When C$_{10}$H$_{6}$BrNO$_{2}$ in P-1 is calculated with r2SCAN+rVV10, the bulk over shear modulus is 2.41, the longitudinal sound speed is 3.31 km/s, the transverse sound speed is 1.71 km/s, the mean sound speed is 1.91 km/s, the Debye temperature is 253 K and the minimum lattice thermal conductivity is 0.74 W/(m K).
When GaW$_{2}$C in R3m ((0001) biaxial strain, ε = +2.4%) is calculated with DFT-HSE06, the lowest optical phonon at the zone centre (negative if imaginary) is 114.3 cm⁻¹.
We ran DFT-r2SCAN on GaNd$_{3}$O$_{6}$ in Cmc2$_{1}$ and found that its percent change of axes for 1 percent of volume (a) is 0.36, its percent change of axes for 1 percent of volume (b) is 0.38 and its percent change of axes for 1 percent of volume (c) is 0.25.
We ran DFT-r2SCAN on NiRh$_{2}$Sb in Pmmn and found that its mean Bader basin volume (Rh) is 15.5 Å³, its mean Bader basin volume (Ni) is 11.0 Å³ and its mean Bader basin volume (Sb) is 15.7 Å³.
When AgMg(CO3)2 in P-1 is calculated with DFT-r2SCAN, the energy above hull is 7 meV/atom, the cohesive energy is 5.24 eV/atom and the density is 4.04 g/cm³.
We ran DFT (LDA) on SnSr$_{3}$O$_{4}$ in Amm2 and found that its calculated smallest direct gap is 2.034 eV.
We ran r2SCAN+U+rVV10 on IrNiCl$_{5}$ in P-3 and found that its calculated band gap is 1.88 eV.
We ran AM05 on magnesium oxide in P3m1 and found that its calculated band gap is 3.60 eV. In the lab, MgO (Fm-3m) shows a band gap of 7.8 eV.
We ran DFT-r2SCAN on Bi$_{3}$In$_{3}$Sc$_{10}$ in P-62m and found that its electrons per atom (filled shells, Bi 6s) is 1.6, its band centre from the Fermi level (filled shells, Bi 6s) is -11.73 eV, its electrons per atom (filled shells, Bi 6p) is 3.9 and its band centre from the Fermi level (filled shells, Bi 6p) is -3.31 eV.
When GaIn$_{2}$Y$_{8}$ in C2/m is calculated with DFT-r2SCAN, the volume is 29.1 Å³ per atom.
We ran DFT-r2SCAN on FeMnNb in Imma (uniaxial strain ∥ [100]: +2%, transverse dimensions constant) and found that its calculated band gap is 0.00 eV.
When Fd-3m La2Hf2O7(110) on P21/c As2Se3(010) is calculated with r2SCAN+rVV10, the work of separation is 0.33 J/m², the shortest distance across is 2.65 Å and the interface dipole is -0.11 eV.